First-principles data

According to DFT-r2SCAN, a neutral Ba monovacancy in BaPdGe3 [I4mm] (Ba-rich) has a defect formation energy of 3.8 eV.
According to SevenNet-0 (machine-learned potential), Hf4ZnInN2 [P-6m2] has a bulk modulus B of 141 GPa.
According to DFT-r2SCAN, ScNi3Ga2 [P6/mmm] has a width of the energy range where the principal components of Re ε differ in sign of 0.00 eV and an average interband contribution to Im(ε) in the 800–2500 nm range of 34.
According to DFT-r2SCAN, InTaO4 [Cmmm] (on the lattice of GaTaO4) has a wavenumber of the lowest-lying optical phonon at the Brillouin zone centre (negative if imaginary) of -145.3 cm^-1.
At the r2SCAN+rVV10 level, CdBeTe2 [Pmc21] shows a K/μ of 2.20, a P-wave velocity VP of 3.79 km/s, a sound velocity vT (shear mode) of 2.02 km/s, an average elastic wave velocity vm of 2.25 km/s, a Debye temperature of 221 K and a theoretical minimum κL of 0.47 W/m-K.
At the r2SCAN+rVV10 level, SiC(100) [F-43m] covered by sillenite Bi12GeO20(100) shows a closest atomic contact across the interface of 1.58 angstrom.
At the DFT-HSE06 level, C16H10BrNO4 [P-1] shows a calculated smallest valence-to-conduction band separation at the same k-point of 2.74 eV and a bandgap calculated with spin–orbit coupling (SOC) of 2.73 eV.
At the r2SCAN+rVV10 level, Hf2TiSe6 [C2/m] shows an atomic volume of 25 A^3/atom.
At the r2SCAN+D3(BJ)-ATM level, AgGaSe2O8 [C2/m] (-1% biaxial strain in the (001) plane) shows a wavenumber of the lowest-lying optical phonon at the Brillouin zone centre (negative if imaginary) of 54.50 cm^-1, an average ε∞ of 3.334 and a static refractive index n(0) averaged over directions of 1.826.
At the DFT-r2SCAN level, Nd4Si2O7Se3 [I41/amd] (at 300 K) shows a frequency at which the normalised accumulated lattice thermal conductivity for 100 nm crystallites reaches 50% of 52 cm^-1 and a frequency at which the normalised accumulated lattice thermal conductivity for 100 nm crystallites reaches 90% of 174 cm^-1.
At the the study of adsorption in HSE06+D4 (starting from r2SCAN's structures) level, a (01-18)-oriented Hf2TaMoC4 surface [R-3m] shows a H* adsorption energy ΔE_ads (hybrid DFT, HSE06+D4) of -0.37 eV, a N* adsorption energy ΔE_ads (hybrid DFT, HSE06+D4) of -0.52 eV and a ΔE_H* − ΔE_N* at the HSE06-D4 level of 0.15 eV.
At the DFT-r2SCAN level, Mg3Cu2AgIn3 [P-62m] shows an electric field gradient (EFG) Vzz at magnesium nuclei of -0.59 ×10²¹ V/m², a quadrupole asymmetry parameter for magnesium of 0.72, a magnitude of the Mg quadrupole coupling constant of 2.84 MHz, a highest nuclear quadrupole resonance frequency of magnesium of 0.787 MHz, an electric field gradient (EFG) Vzz at copper nuclei of 0.21 ×10²¹ V/m² and a quadrupole asymmetry parameter for copper of 0.00.
According to DFT-r2SCAN, Mg7Be5Si6O24 [P1] has a total magnetic moment per atom of 0.0 μB/atom.
According to DFT-r2SCAN, LiMg2AlS4 [Pmn21] has a distance to the convex hull of 11 meV atom⁻¹, an E_coh per atom of 4.12 eV per atom and a volumetric mass density of 2.05 g/cm^3.
At the r2SCAN+rVV10 level, Sr2Pt4SnBi3 [P-4m2] shows a volumetric mass density of 11.4 g/cm^3.
According to r2SCAN with HSE06 band edges, substitutional C on the N site in InGa7N8 [Cm] (site 2a at 0.69 0 0.0, in equilibrium with the phases into which the crystal would decompose) (remark: further charges may be stable) has a formation energy E_f of the defect with charge 0 for a Fermi level at the top of the valence band of 3.56 eV and a formation energy E_f of the defect with charge -1 for a Fermi level at the top of the valence band of 4.31 eV.
According to r2SCAN+rVV10 with HSE06 band edges, the S self-interstitial in Sr3TeS2 [Immm] (in the growth that favours it most) has a formation energy E_f of the defect with charge +2 for a Fermi level at the top of the valence band of 1.85 eV, a formation energy E_f of the defect with charge +1 for a Fermi level at the top of the valence band of 1.82 eV, a formation energy E_f of the defect with charge 0 for a Fermi level at the top of the valence band of 1.67 eV and a formation energy E_f of the defect with charge -2 for a Fermi level at the top of the valence band of 6.16 eV.
At the r2SCAN+rVV10 level, LaYCu2Bi4 [P4mm] shows a barycentre of the filled part of the Cu 3d band referenced to the Fermi energy of -3.26 eV, an occupation n_6s per Bi atom of 1.7, a barycentre of the filled part of the Bi 6s band referenced to the Fermi energy of -11.21 eV, an occupation n_6p per Bi atom of 3.5 and a barycentre of the filled part of the Bi 6p band referenced to the Fermi energy of -2.95 eV.
According to DFT-r2SCAN, Pd6AgGe [P4/mmm] has an intensity reflection coefficient at 450 nm of 57 %, an intensity reflection coefficient at 550 nm of 59 %, an intensity reflection coefficient at 633 nm of 62 % and an intensity reflection coefficient at 650 nm of 62 %.
At the DFT-r2SCAN level, TiV5W6 [Immm] shows an average interband contribution to Im(ε) in the 800–2500 nm range of 24.
According to DFT-r2SCAN, ThAl4C4 [I4/m] has a dω_max/dP of 5.7 cm-1/GPa, a mode Grüneisen parameter of the highest-frequency phonon of 1.21, a minimum of −∂ln ωi/∂ln V over modes with ωi ≥ 50 cm-1 of 0.42 and a modulus of volume elasticity of 172 GPa.
According to DFT-r2SCAN, Ti2GeSi3 [C2221] has a mean Bader charge on titanium atoms of 1.26 e, a mean Bader charge on germanium atoms of -0.65 e and a mean Bader charge on silicon atoms of -0.62 e.
According to DFT-r2SCAN, SiSe2 [I-42d] has a formation enthalpy of -0.5 eV per atom. Experiment gives SiSe2 (Ibam) a formation enthalpy of -180 kJ/mol (298 K, thermochemical tables).
According to HSE06 + SOC, electron carriers in In2AlN3 [Cmc21] has a thermopower at 900 K for a doping level of 1e+18 cm⁻³ of -422 uV/K, a thermopower at 900 K for a doping level of 1e+19 cm⁻³ of -231 uV/K and a thermopower at 900 K for a doping level of 1e+20 cm⁻³ of -84 uV/K.
At the DFT-HSE06 level, a defect pair of substitutional Zn on the Ga site and substitutional Zr on the Ga site in beta-Ga2O3 [C2/m] shows a (+/0) CTL above the VBM of 0.60 eV and a (+/0) CTL below the CBM of 3.58 eV.
According to DFT-r2SCAN, kotulskite (PdTe) has a Tc (μ* = 0.10) of 5.1 K and a Tc (μ* = 0.16) of 3.0 K.
At the r2SCAN + SOC level, ScFe3Rh4 [P4/mmm] shows a spin magnetization μ₀M of 1.37 T.
According to r2SCAN+rVV10, a-HfScSiON (29.8 at.% Hf, 7.9 at.% Sc, 2 at.% Si, 30.2 at.% O and 30.2 at.% N) (remark: a learned potential made the glass) has a specific mass of 8.66 g/cm^3.
According to DFT-r2SCAN, Sc5In3 [Cmmm] has a largest on-site spin moment (sphere-integrated) of 0.75 Bohr magnetons.
At the DFT-r2SCAN level, Cu3MnS4 [I-42m] shows a Bader volume averaged over Cu sites of 12.9 Å3, a Bader volume averaged over Mn sites of 11.9 Å3 and a Bader volume averaged over S sites of 23.0 Å3.
According to DFT-r2SCAN, Mo2Ru2CN [Pm] has a formation enthalpy of 0.1 eV per atom.
At the DFT-r2SCAN level, Cu2BeGeS4 [I-42m] (at 600 K) shows a κL along a of 4.1 W/m-K, a lattice thermal conductivity κl in the b direction of 4.1 W/m-K and a LTC along the c-axis of 3.7 W/m-K.